Computed values

r²SCAN+rVV10 run on La8Sb3Te4S (space group R-3m) finished: convex hull distance ΔE_hull = 27 meV atom⁻¹, cohesive energy = 5.26 eV atom⁻¹, electronic DOS g(EF) = 0.47 per eV per atom, unenhanced Sommerfeld coefficient γ = 17.6 mJ/(mol K²), ρ = 6.33 g/cm³, energy of formation including the spin-orbit interaction = -1.805 eV atom⁻¹
r2SCAN run on Ag4Se2F (space group Cmcm) finished: convex hull distance ΔE_hull = 35 meV atom⁻¹, cohesive energy = 2.89 eV atom⁻¹, electronic DOS g(EF) = 0.22 per eV per atom, unenhanced Sommerfeld coefficient γ = 3.64 mJ/(mol K²), ρ = 7.54 g/cm³
r2SCAN run on Cu3AsSe2S2 (space group C2) finished: convex hull distance ΔE_hull = 24 meV atom⁻¹, cohesive energy = 3.42 eV atom⁻¹, electronic DOS g(EF) = 0.14 per eV per atom, unenhanced Sommerfeld coefficient γ = 2.72 mJ/(mol K²), ρ = 5.14 g/cm³
r2SCAN run on Au3Pd2Mg (space group P-1) finished: convex hull distance ΔE_hull = 55 meV atom⁻¹, cohesive energy = 3.71 eV atom⁻¹, electronic DOS g(EF) = 0.31 per eV per atom, unenhanced Sommerfeld coefficient γ = 4.38 mJ/(mol K²), ρ = 13.93 g/cm³, energy of formation including the spin-orbit interaction = -0.352 eV atom⁻¹
r²SCAN+rVV10 run on Bi2AuBa4 (space group R-3m) finished: convex hull distance ΔE_hull = 62 meV atom⁻¹, cohesive energy = 3.56 eV atom⁻¹, electronic DOS g(EF) = 0.65 per eV per atom, unenhanced Sommerfeld coefficient γ = 10.71 mJ/(mol K²), ρ = 6.73 g/cm³, energy of formation including the spin-orbit interaction = -0.997 eV atom⁻¹
r2SCAN run on Y7Rh6Sn23 (space group P-3m1) finished: convex hull distance ΔE_hull = 0.0 meV atom⁻¹, cohesive energy = 4.40 eV atom⁻¹, electronic DOS g(EF) = 0.20 per eV per atom, unenhanced Sommerfeld coefficient γ = 16.9 mJ/(mol K²), ρ = 7.88 g/cm³, energy of formation including the spin-orbit interaction = -0.611 eV atom⁻¹
r2SCAN run on Al4FeZr (space group Pmma) finished: convex hull distance ΔE_hull = 131 meV atom⁻¹, cohesive energy = 4.45 eV atom⁻¹, electronic DOS g(EF) = 0.34 per eV per atom, unenhanced Sommerfeld coefficient γ = 4.86 mJ/(mol K²), ρ = 4.46 g/cm³
r2SCAN run on Zr3Ir2Zn3 (space group P-62m) finished: convex hull distance ΔE_hull = 113 meV atom⁻¹, cohesive energy = 5.05 eV atom⁻¹, electronic DOS g(EF) = 0.58 per eV per atom, unenhanced Sommerfeld coefficient γ = 10.96 mJ/(mol K²), ρ = 9.75 g/cm³, energy of formation including the spin-orbit interaction = -0.581 eV atom⁻¹
r2SCAN run on Hf2CBi (space group P6_3/mmc) finished: convex hull distance ΔE_hull = 28 meV atom⁻¹, cohesive energy = 6.32 eV atom⁻¹, electronic DOS g(EF) = 0.41 per eV per atom, unenhanced Sommerfeld coefficient γ = 3.84 mJ/(mol K²), ρ = 13.23 g/cm³, energy of formation including the spin-orbit interaction = -0.647 eV atom⁻¹
r2SCAN run on Pt3Pd2Mo (space group Cmmm) finished: convex hull distance ΔE_hull = 33 meV atom⁻¹, cohesive energy = 5.34 eV atom⁻¹, electronic DOS g(EF) = 0.77 per eV per atom, unenhanced Sommerfeld coefficient γ = 10.92 mJ/(mol K²), ρ = 16.43 g/cm³, energy of formation including the spin-orbit interaction = -0.188 eV atom⁻¹
r2SCAN run on Pd3Nb12Ta (space group Pmmm) finished: convex hull distance ΔE_hull = 23 meV atom⁻¹, cohesive energy = 6.22 eV atom⁻¹, electronic DOS g(EF) = 1.05 per eV per atom, unenhanced Sommerfeld coefficient γ = 39.4 mJ/(mol K²), ρ = 9.52 g/cm³, energy of formation including the spin-orbit interaction = -0.131 eV atom⁻¹
r2SCAN run on Ru4Hf5Sc (space group P4/mmm) finished: convex hull distance ΔE_hull = 54 meV atom⁻¹, cohesive energy = 6.74 eV atom⁻¹, electronic DOS g(EF) = 0.31 per eV per atom, unenhanced Sommerfeld coefficient γ = 7.3 mJ/(mol K²), ρ = 12.3 g/cm³, energy of formation including the spin-orbit interaction = -0.647 eV atom⁻¹
r2SCAN run on Fe3Pt7 (space group C2/m) finished: convex hull distance ΔE_hull = 39 meV atom⁻¹, cohesive energy = 5.64 eV atom⁻¹, electronic DOS g(EF) = 0.54 per eV per atom, unenhanced Sommerfeld coefficient γ = 12.8 mJ/(mol K²), ρ = 17.46 g/cm³, energy of formation including the spin-orbit interaction = -0.251 eV atom⁻¹
r2SCAN run on Au2CoLa7 (space group C2/c) finished: convex hull distance ΔE_hull = 90 meV atom⁻¹, cohesive energy = 4.22 eV atom⁻¹, electronic DOS g(EF) = 1.00 per eV per atom, unenhanced Sommerfeld coefficient γ = 23.5 mJ/(mol K²), ρ = 8.13 g/cm³, energy of formation including the spin-orbit interaction = -0.321 eV atom⁻¹
r2SCAN run on Cr4Rh7Pt (space group P-1) finished: convex hull distance ΔE_hull = 83 meV atom⁻¹, cohesive energy = 4.93 eV atom⁻¹, electronic DOS g(EF) = 0.85 per eV per atom, unenhanced Sommerfeld coefficient γ = 24.0 mJ/(mol K²), ρ = 11.31 g/cm³, energy of formation including the spin-orbit interaction = -0.124 eV atom⁻¹
r2SCAN run on Ni14MoGe (space group P4/mmm) finished: convex hull distance ΔE_hull = 51 meV atom⁻¹, cohesive energy = 4.69 eV atom⁻¹, electronic DOS g(EF) = 1.16 per eV per atom, unenhanced Sommerfeld coefficient γ = 43.7 mJ/(mol K²), ρ = 9.40 g/cm³
r2SCAN run on AlGa2Co3 (space group P4/mmm) finished: convex hull distance ΔE_hull = 0.0 meV atom⁻¹, cohesive energy = 4.22 eV atom⁻¹, electronic DOS g(EF) = 0.30 per eV per atom, unenhanced Sommerfeld coefficient γ = 4.26 mJ/(mol K²), ρ = 8.23 g/cm³
r2SCAN run on YFe5Ga7 (space group Imm2) finished: convex hull distance ΔE_hull = 0.0 meV atom⁻¹, cohesive energy = 3.91 eV atom⁻¹, electronic DOS g(EF) = 0.42 per eV per atom, unenhanced Sommerfeld coefficient γ = 12.9 mJ/(mol K²), ρ = 7.48 g/cm³
r2SCAN run on AuPtPd2 (space group R3m) finished: convex hull distance ΔE_hull = 58 meV atom⁻¹, cohesive energy = 4.34 eV atom⁻¹, electronic DOS g(EF) = 1.12 per eV per atom, unenhanced Sommerfeld coefficient γ = 10.56 mJ/(mol K²), ρ = 16.03 g/cm³, energy of formation including the spin-orbit interaction = -0.027 eV atom⁻¹
r2SCAN run on Pt3Rh12Mn (space group P4/mmm) finished: convex hull distance ΔE_hull = 61 meV atom⁻¹, cohesive energy = 5.41 eV atom⁻¹, electronic DOS g(EF) = 1.32 per eV per atom, unenhanced Sommerfeld coefficient γ = 49.8 mJ/(mol K²), ρ = 13.89 g/cm³, energy of formation including the spin-orbit interaction = -0.074 eV atom⁻¹
r2SCAN run on RhCa2Si2 (space group C2/m) finished: convex hull distance ΔE_hull = 49 meV atom⁻¹, cohesive energy = 4.55 eV atom⁻¹, electronic DOS g(EF) = 0.38 per eV per atom, unenhanced Sommerfeld coefficient γ = 4.45 mJ/(mol K²), ρ = 3.87 g/cm³
r2SCAN run on PdBa (space group Pnma) finished: convex hull distance ΔE_hull = 23 meV atom⁻¹, cohesive energy = 3.63 eV atom⁻¹, electronic DOS g(EF) = 0.16 per eV per atom, unenhanced Sommerfeld coefficient γ = 0.74 mJ/(mol K²), ρ = 6.62 g/cm³
r²SCAN+rVV10 run on USbTe (space group P4/nmm) finished: convex hull distance ΔE_hull = 0.0 meV atom⁻¹, cohesive energy = 4.69 eV atom⁻¹, electronic DOS g(EF) = 0.63 per eV per atom, unenhanced Sommerfeld coefficient γ = 4.44 mJ/(mol K²), ρ = 9.36 g/cm³, energy of formation including the spin-orbit interaction = -0.900 eV atom⁻¹ [experimental value: Sommerfeld coefficient 39.9 mJ/(mol K²) (from the heat capacity, on a single crystal)]
r2SCAN run on ZrAs (space group R3m) finished: convex hull distance ΔE_hull = 43 meV atom⁻¹, cohesive energy = 5.57 eV atom⁻¹, electronic DOS g(EF) = 0.24 per eV per atom, unenhanced Sommerfeld coefficient γ = 1.10 mJ/(mol K²), ρ = 6.74 g/cm³